Computed values

According to PET-OMAD-S+D3(BJ) (machine-learned potential), Na3Ca3Sb2Bi (P-62m, hexagonal) has a volume of 26.8 Å³ per atom.
At the r²SCAN+D3(BJ) level, a two-dimensional structure of AsP (C2/m, monoclinic) (2 layers) shows a cleavage energy of 0.25 J/m².
According to HSE06 hybrid DFT, a neutral Ge vacancy in SnGe4SiN8 (I-4) (28-atom cell) has a calculated widest gap near the Fermi level of 1.466 eV, a calculated gap between filled and empty levels of 1.466 eV, a net spin moment of the cell of 4 μB and a largest spin moment on one atom of 0.660 μB.
According to HSE06 with spin–orbit coupling, Sn2ZnCdCu4S8 (P-42m, tetragonal) has a undoped conductivity over relaxation time (600 K) of 9.5e-05 ×10¹⁸ per Ω m s and a undoped conductivity over relaxation time (900 K) of 0.0068 ×10¹⁸ per Ω m s.
At the r²SCAN+U+rVV10 level, V2MnBr6 (C2/m, monoclinic) shows a hole mass (along b) of 3.2 m_e and a hole mass (along a) of 9.3 m_e.
According to HSE06 hybrid DFT, BaSF(111) surface (C2/m, monoclinic) (top layer SF, then 2 Ba, from the bulk band edges) has a surface ionization energy of 4.95 eV.
According to r²SCAN+rVV10, Pu2NpNa3Se6 (C2/m, monoclinic) has an energy above hull of 0.0 meV/atom, a cohesive energy of 4.42 eV/atom, a density of 6.63 g/cm³ and a formation energy with spin-orbit coupling of -1.713 eV/atom.
At the r2SCAN meta-GGA level, NbP (Cmcm) (remark: without LO-TO splitting) shows a top optical phonon of 403 cm⁻¹. When NbP (non-centrosymmetric body-centred tetragonal (NbAs type), I41md) is measured, the highest zone-centre phonon is 389.2 cm⁻¹ (single crystal, 300 K, polarized micro-Raman).
At the r2SCAN meta-GGA level, Sn3Ir2Rh (Amm2, orthorhombic) shows a net moment of 0.00 μB per atom.
According to r2SCAN meta-GGA, Ir2Zr3Y(001) surface (Pmc21, orthorhombic) (top layer half a plane of Zr, then Y and, on the other side, top layer half a plane of Zr, then Zr and Ir) has a mean surface energy of 1.75 J/m² and a mean tensile surface stress averaged over directions of 2.8 N/m.
According to r2SCAN meta-GGA, Ni4YCaP4 (P4/mmm, tetragonal) has a permittivity at 633 nm (ε1) of 1.7 and a permittivity at 633 nm (ε2) of 13.
According to DFT (PBEsol), HgMg2Zn2SeTe4 (Cm) (+1% biaxial strain in the (010) plane) (remark: doubtful: the gap is so narrow that the bands may be inverted) has a hole mass (harmonic mean over directions) of 0.122 m_e.
According to HSE06 hybrid DFT, Ni2ZrLaGe2 (P-3m1, trigonal) has a calculated band gap of 0.00 eV.
At the r2SCAN meta-GGA level, In3ScS6 (P21/m, monoclinic) shows an energy above hull of 85 meV/atom, a cohesive energy of 3.93 eV/atom and a density of 4.60 g/cm³.
According to WC, PdPtGeSi (Pm, monoclinic) (remark: doubtful: it includes the strain energy of another functional's geometry) has an energy of formation of -0.58 eV per atom.
At the r2SCAN meta-GGA level, IrSb2 (P21/c, monoclinic) shows a band gap's slope at 300 K (by thermal expansion) of -0.06 meV/K, a band gap's zero point shift (by thermal expansion) of -5 meV and a band gap's shift at 300 K (by thermal expansion) of -20 meV.
According to r²SCAN+rVV10 with HSE06 band edges, an Au(111) (Fm-3m) contact on ZnSe(111)A (F-43m), coincidence cell 3 (remark: this method failed a lab check: a barrier's change between two metals on one substrate) has an electron barrier of 1.36 eV and a hole barrier of 0.979 eV. Measurements on Au on ZnSe find a Schottky barrier for electrons of 1.36 eV (298 K, vacuum-cleaved surface, photoresponse) and a Schottky barrier for holes of 1.34 eV (interface Fermi level above valence-band maximum).
At the r2SCAN meta-GGA level, Sn2Al3PtCa3 (P-62m, hexagonal) shows an electrons per atom (filled shells, Sn 5p) of 3.6 and a band centre from the Fermi level (filled shells, Sn 5p) of -1.87 eV.
At the r2SCAN meta-GGA level, Al5Ru6Cr(100) surface (Cmmm, orthorhombic) (top layer Al5Ru6Cr, then Al5Ru6Cr) shows a surface energy of 2.55 J/m².
At the r2SCAN meta-GGA level, Y2NiPdC (P4/mmm) shows an elastic constant (C11) of 213 GPa, an elastic constant (C12) of 56.7 GPa, an elastic constant (C13) of 59.6 GPa, an elastic constant (C33) of 305 GPa, an elastic constant (C44) of 33.6 GPa and an elastic constant (C66) of 51.8 GPa.
At the HSE06 hybrid DFT level, Bi2Sc2K2Se (I4/mmm, tetragonal) shows a calculated band gap of 0.00 eV.
According to HISS, NbHf2Ge (P4/mmm, tetragonal) has a volume of 19.0 Å³ per atom.
According to r²SCAN+rVV10 with HSE06 band edges, R-3 CaPdF6(01-12) on P-43m Cu3TaS4(110) has a valence offset (film less substrate) of -2.99 eV and a conduction offset (film less substrate) of -1.40 eV.
According to PET-OMat-S (machine-learned potential), Zr4Ti4CuAg3 (Cm) (+1.5% biaxial strain in the (010) plane) has an energy relative to the unstrained cell of 3.029 meV/atom and a mean in-plane stress, positive in tension of 1.639 GPa.